First-principles data

- CsBO2 [R-3c]: r²SCAN field gradient Vzz (Cs) -5.16 ×10²¹ V/m², field gradient's asymmetry (Cs) 0.56, quadrupole coupling size (Cs) 0.428 MHz, highest NQR line (Cs) 0.089 MHz, field gradient Vzz (B) 2.44 ×10²¹ V/m², field gradient's asymmetry (B) 0.76
- tetragonal Co1 Ge1 O4 Zn1 [P4_122]: r2SCAN+U volume 10 Å³ per atom
- kesterite-type CZTS, +2.4% (001) biaxial strain: PET-OMat-S (machine-learned potential) volume 21 Å³ per atom; vs experiment: unstrained Cu2ZnSnS4 (I-4): volume 20.02 Å³/atom (293 K, diffraction)
- orthorhombic dicalcium ferrite (Ca2Fe2O5) [Pnma], T = 600 K: r2SCAN+U frequency below which heat is carried (50%) 60 cm-1, frequency below which heat is carried (90%) 324 cm-1
- orthorhombic S4 Sn1 Te1 [Pmn2_1], Ga_Te center, 1 in every 4 substituted: r2SCAN+D3(BJ) (remark: doubtful: the moment doesn't fit the electron count, so bands are partly filled on this k-mesh) calculated widest gap near the Fermi level 0.516 eV, calculated gap between filled and empty levels 0.000 eV
- Co13Ni2 [P-1], (001) surface: r²SCAN work function 4.9 eV
- triclinic Ag2 Br8 Sr1 Th1 [P-1]: r2SCAN+rVV10 mean Bader basin volume (Ag) 23.4 Å³, mean Bader basin volume (Sr) 19.9 Å³, mean Bader basin volume (Th) 21.2 Å³, mean Bader basin volume (Br) 37.8 Å³
- In2Ti5N3 [R-3m], (0001) surface, ending in Ti over N and, on the other side, ending in In over Ti and N: r²SCAN mean surface energy 1.91 J/m², mean tensile surface stress averaged over directions 1.9 N/m
- rhombohedral Hf1 S5 Se3 Sn3 [R3m]: HSE formation energy -0.7 eV per atom
- TaAgAu [P4/nmm], (100) surface, ending in half a plane of TaAgAu over TaAgAu: r²SCAN surface energy 1.7 J/m²
- trigonal Ba1 Ga1 Sb1 [P3m1], T = 300 K: r2SCAN+rVV10 frequency below which heat is carried in 100 nm grains (50%) 59 cm-1, frequency below which heat is carried in 100 nm grains (90%) 92 cm-1
- tetragonal ordered Mg0.5Cd0.5Se [P-4m2], holes: HSE06 + spin-orbit coupling Seebeck coefficient at 900 K (doping 1e+18 per cm³) 719 μV/K, Seebeck coefficient at 900 K (doping 1e+19 per cm³) 521 μV/K, Seebeck coefficient at 900 K (doping 1e+20 per cm³) 327 μV/K, Seebeck coefficient at 900 K (doping 1e+21 per cm³) 158 μV/K
- tetragonal tungsten oxytetrachloride (WOCl4) [I4]: HSE06, corrected for spin-orbit coupling formation energy -1.2 eV per atom; vs experiment: formation enthalpy -671.1 kJ/mol (tetragonal, 298 K)
- Au2SnBi [Pmmn]: r2SCAN+rVV10 bulk modulus 93 GPa
- tetragonal Nb1 Pd2 Pt1 [I4/mmm]: r²SCAN states at the Fermi level per eV per atom of its element (Nb 4d) 1.10, states at the Fermi level per eV per atom of its element (Pd 4d) 0.17, states at the Fermi level per eV per atom of its element (Pt 5d) 0.23
- Th2OsPt3Si4 [P-4m2]: r²SCAN states at the Fermi level per eV per atom of its element (Th 6d) 0.42, states at the Fermi level per eV per atom of its element (Th 5f) 0.23, states at the Fermi level per eV per atom of its element (Os 5d) 0.27, states at the Fermi level per eV per atom of its element (Pt 5d) 0.096, states at the Fermi level per eV per atom of its element (Si 3p) 0.18
- monoclinic Ge1 Te6 V1 [C2/m]: r2SCAN+rVV10 energy above hull 30 meV/atom, cohesive energy 3.19 eV/atom, density 6.28 g/cm³, formation energy with spin-orbit coupling -0.187 eV/atom
- orthorhombic Ca1 In2 La1 Ni4 [Pmm2]: r²SCAN reflectance (450 nm) 53 %, reflectance (550 nm) 53 %, reflectance (633 nm) 57 %, reflectance (650 nm) 58 %
- cubic Fe1 Ge1 Mn2 [F-43m]: r²SCAN (remark: elastically unstable) elastic constant (C11) 97.2 GPa, elastic constant (C12) 108 GPa, elastic constant (C44) 112 GPa
- ZrRhBi [F-43m]: PET-OMat-S+D3(BJ) (machine-learned potential) shear modulus (Hill average) 62.69 GPa, Young's modulus (Hill average) 165.3 GPa, elastic constant C11 235.6 GPa, elastic constant C12 109.7 GPa, elastic constant C44 62.51 GPa, Poisson's ratio (Hill average) 0.318
- BiCuSnTe3 [P21/m]: r2SCAN+rVV10 plasma frequency 2.28 eV, rms Fermi velocity 4.84 ×10⁵ m/s, resistivity times mean free path 51.0 ×10⁻¹⁶ Ω m², lowest plasma frequency 0.67 eV, highest plasma frequency 2.78 eV, resistivity times mean free path along best axis 32.7 ×10⁻¹⁶ Ω m²
- orthorhombic Cs1 Na1 O3 Pb1 [Cmcm]: r2SCAN shifted to the HSE06 gap calculated onset above band gap 0.20 eV, onset of direct absorption at 10 per μm 3.45 eV, direct absorption at 589 nm 0.00 per μm, efficiency of an ideal solar cell 0.5 μm thick by direct absorption 9.2 %
- triclinic Mn4 O24 Sb4 Sr7 Zn1 [P1]: HSE magnetic moment 0.4 μB per atom
- orthorhombic H1 La2 Li1 O3 [Immm], holes: HSE06 + spin-orbit coupling Seebeck coefficient at 300 K (doping 1e+18 per cm³) 572 μV/K, Seebeck coefficient at 300 K (doping 1e+19 per cm³) 374 μV/K, Seebeck coefficient at 300 K (doping 1e+20 per cm³) 176 μV/K, Seebeck coefficient at 300 K (doping 1e+21 per cm³) 30 μV/K
- monoclinic Hf2 S1 Se5 Sn1 [Cm]: PET-OMat-S+D3(BJ) (machine-learned potential) volume 25 Å³ per atom
- monoclinic C6H6CdN8O4 [C2/c]: r2SCAN+rVV10 bulk modulus 24 GPa
- triclinic C28H32N6 [P-1]: r2SCAN+rVV10 nearest neighbours (C–H) 1.08 Å, nearest neighbours (C–N) 1.34 Å
- orthorhombic ordered Na0.25Li0.75PoSeS [C222]: HSE (remark: doubtful: it includes the strain energy of another functional's geometry) formation energy -0.5 eV per atom
- orthorhombic Hf1 S3 Sn1 [Pnma]: r2SCAN+rVV10 mean Bader basin volume (Hf) 12.2 Å³, mean Bader basin volume (Sn) 24.3 Å³, mean Bader basin volume (S) 27.3 Å³
- monoclinic Cu3 Hf2 Pd4 [C2/m]: r²SCAN unscreened plasma energy of free electrons 3.75 eV, least unscreened plasma energy over polarisations 3.17 eV, sunlight absorbed by an opaque piece 46 %, daylight through a 10 nm film 23 %, width of hyperbolic range 0.00 eV, mean interband ε2 from 800 to 2500 nm 26
- orthorhombic palladium(II) disulfate (PdS2O7) [Cmcm], (010) face: r2SCAN+rVV10 surface energy 0.2 J/m²
- Na2NbVS4 [P-6m2], Ti substituting for V, 1 in 4: PBEsol+DMFT (remark: doubtful: differences from other cells or methods may come from unequal k-meshes, smearings or other settings) largest lasting moment of a d shell in the paramagnet 0.623 μB, largest instantaneous moment of a d shell 1.970 μB